Simulation summary

CaSnO3 (R3c) was studied in PBEsol0 (remark: without LO-TO splitting), where its highest zone-center phonon frequency equals 769 cm⁻¹.
RhGe2 (I4/mcm) was studied in optB88-vdW (remark: without LO-TO splitting), where its highest zone-center phonon frequency equals 242 cm⁻¹.
tetragonal molybdenum dioxide (under +3.6% shear between [110] and [001]) was studied in DFT (r2SCAN) (remark: without LO-TO splitting), where its highest zone-center phonon frequency equals 604 cm⁻¹. When MoO2 (monoclinic, P21/c) is measured, the highest zone-centre phonon is 740 cm⁻¹ (film, Raman spectroscopy).
Within N12, SrAuP (P63/mmc) (remark: without LO-TO splitting) is found to have a highest zone-center phonon frequency of 223 cm⁻¹.